Calculated properties

r2SCAN predicts that SnHfO4 (#65) has a mean Bader effective charge QB of Hf of 2.75 e, a mean Bader effective charge QB of Sn of 2.61 e and a mean Bader effective charge QB of O of -1.34 e. MACE-MPA-0 (machine-learned potential) predicts that InCdLiSe3 (#8) (biaxially strained by -1.2% in the (001) plane) has a strain energy per atom of 1.289 meV atom⁻¹ and an average in-plane stress (tensile positive) of -0.619 GPa. rev-vdW-DF2 gives Nb2CuBr2F12 (#2) a layer exfoliation energy of 11.5 meV/Å² and a surface electron affinity of the freestanding monolayer of 7.69 eV. r²SCAN with spin–orbit coupling gives holes in CdHgTeSe (#160) (remark: The undoped crystal's own electrons and holes change the coefficient by 10 μV/K or more up to 10¹⁹ per cm³ at 300 K, up to 10¹⁹ at 600 K and up to 10²⁰ at 900 K, and the second set's often at heavier doping and lower temperature too. Those values, of which some even have their sign reversed, hang on the overlap, and on giving electrons and holes the same relaxation time. r2SCAN can close a real gap. HSE06 gives these bands a gap of 0.10 eV) a max. power factor/τ (T = 300 K) of 3.4 ×10¹⁰ W/(m K² s), a max. power factor/τ (T = 600 K) of 9.5 ×10¹⁰ W/(m K² s) and a max. power factor/τ (T = 900 K) of 17 ×10¹⁰ W/(m K² s). r2SCAN predicts that AlZnPSe (#160) has a ratio of bulk modulus to shear modulus of 1.89, a longitudinal sound velocity vL of 5.81 km s⁻¹, a vt of 3.24 km s⁻¹, a Debye-averaged speed of sound of 3.60 km s⁻¹, a T_Debye of 386 K and an amorphous limit of the lattice thermal conductivity of 0.88 W/m·K. r2SCAN gives Ba2BiBr (R-3m) a cell volume per atom of 43.6 A^3/atom. r2SCAN gives Ga3Pt12V (#123) a V 3d partial density of states at the Fermi level per eV per V atom of 0.94, a Pt 5d partial density of states at the Fermi level per eV per Pt atom of 0.73, a Ga 4s partial density of states at the Fermi level per eV per Ga atom of 0.046 and a Ga 4p partial density of states at the Fermi level per eV per Ga atom of 0.080. r2SCAN gives amorphous Zr85Hf15 oxide (remark: a learned potential made the glass) a static relative permittivity εr of 22.018. r²SCAN+rVV10 with HSE06 band edges gives a cesium-on-silver antisite (Cs_Ag) in orthorhombic AgCsCl2 a (0/+1) level relative to the valence band maximum of 0.68 eV and a (0/+1) level's depth below the conduction band minimum of 3.11 eV. PBEsol gives scandium orthovanadate (#13) (pressure: 3 GPa) a lowest optical-branch frequency at the BZ center (negative for an imaginary mode) of 124.0 cm-1, a direction-averaged optical dielectric constant of 6.768 and a zero-frequency electronic refractive index (directional average) of 2.601. PBEsol predicts that SnIrNb6 (#200) has a heat of formation of -0.29 eV/atom. r2SCAN gives IrRhCa2Ge4 (#38) a DOS at EF with SOC of 0.41 per eV per atom. r2SCAN predicts that Sn2PtRuTa2 (#122) has a nearest-neighbour bond length d(Ta–Ru) of 2.66 Å, a nearest-neighbour bond length d(Ru–Sn) of 2.67 Å and a nearest-neighbour bond length d(Pt–Sn) of 2.70 Å. r²SCAN with spin–orbit coupling gives ScCuSrTe2S (#63) (remark: The undoped crystal's own electrons and holes change the coefficient by 10 μV/K or more up to 10¹⁸ per cm³ at 600 K and up to 10¹⁹ at 900 K, and the second set's often at heavier doping and lower temperature too. Those values hang on the gap, and on giving electrons and holes the same relaxation time. r2SCAN usually makes a gap too narrow. HSE06 gives these bands a gap of 0.90 eV) a 300 K conductivity-to-relaxation-time ratio (undoped) of 0.00014 ×10¹⁸ per Ω m s, a 600 K conductivity-to-relaxation-time ratio (undoped) of 0.036 ×10¹⁸ per Ω m s and a 900 K conductivity-to-relaxation-time ratio (undoped) of 0.30 ×10¹⁸ per Ω m s. r2SCAN predicts that NiGeTe (#198) has a heat of formation of -0.12 eV/atom. PET-OMat-S (machine-learned potential) predicts that Cd3Hg2SSe4 (#44) has a G_Hill of 15.09 GPa, an isotropic Young's modulus in the Voigt–Reuss–Hill (VRH) scheme of 40.68 GPa, a Voigt-Reuss-Hill Poisson ratio ν_VRH of 0.348, a polycrystalline longitudinal sound velocity of 3.251 km s⁻¹, a polycrystalline shear wave velocity of 1.570 km s⁻¹ and a θD from the mean sound velocity of 170.1 K. r²SCAN shifted to the HSE06 gap gives Y3RbF10 (#186) an E_onset (direct absorption, α = 1/μm) of 9.72 eV, a calculated absorption onset energy minus bandgap of 0.23 eV, an E_onset (direct absorption, α = 10/μm) of 10.09 eV, an optical absorption coefficient for vertical transitions at a wavelength of 589 nm of 0.00 per μm and a limiting efficiency of a 0.5-micrometre-thick solar cell based on the direct absorption spectrum of 0.0 %. HSE06 with spin–orbit coupling predicts that electrons in the conduction band of Cu2SrGeSe4 (#40) has a thermopower at room temperature for a doping level of 1e+18 cm⁻³ of -483 uV/K, a thermopower at room temperature for a doping level of 1e+19 cm⁻³ of -288 uV/K, a thermopower at room temperature for a doping level of 1e+20 cm⁻³ of -121 uV/K and a thermopower at room temperature for a doping level of 1e+21 cm⁻³ of -32 uV/K. r2SCAN gives CsV3O12Se2 (#173) a Cs 5p electron count per atom (filled states) of 6.0, a VBM-referenced center of mass of the occupied Cs 5p partial DOS of -5.81 eV, a V 3d electron count per atom (filled states) of 2.9, a VBM-referenced center of mass of the occupied V 3d partial DOS of -3.18 eV, a Se 4p electron count per atom (filled states) of 2.1 and a VBM-referenced center of mass of the occupied Se 4p partial DOS of -4.83 eV. r²SCAN with hybrid band edges predicts that the a-TiO2/monolayer MoTe2 insulator-semiconductor interface (remark: a learned potential made the glass; this method failed its lab check) has a valence band offset (VBO, barrier for holes from MoTe2 into TiO2) of 3.503 eV. PBEsol gives the (100) surface of Ba3Sr2Pt (Immm) (8.8 Å film) a work function Φ of 2.51 eV. r²SCAN+rVV10 shifted to the HSE06 gap predicts that AuRbCsP (#11) has a calculated absorption onset energy minus bandgap of 0.22 eV, an E_onset (direct absorption, α = 10/μm) of 2.26 eV, an optical absorption coefficient for vertical transitions at a wavelength of 589 nm of 3.1 per μm and a limiting efficiency of a 0.5-micrometre-thick solar cell based on the direct absorption spectrum of 24.5 %. When unstrained ZnGeAs2 (I-42d) is measured, the band gap is 1.15 eV. GW (G0W0 from r²SCAN) gives ZnGeAs2 (I-42d) (on the lattice of ZnGeP2) a calculated E_gap of 1.39 eV. r2SCAN gives Al2Au7Mg (#139) an avg. Bader vol. (Mg) of 5.7 Å3, an avg. Bader vol. (Au) of 23.3 Å3 and an avg. Bader vol. (Al) of 5.5 Å3.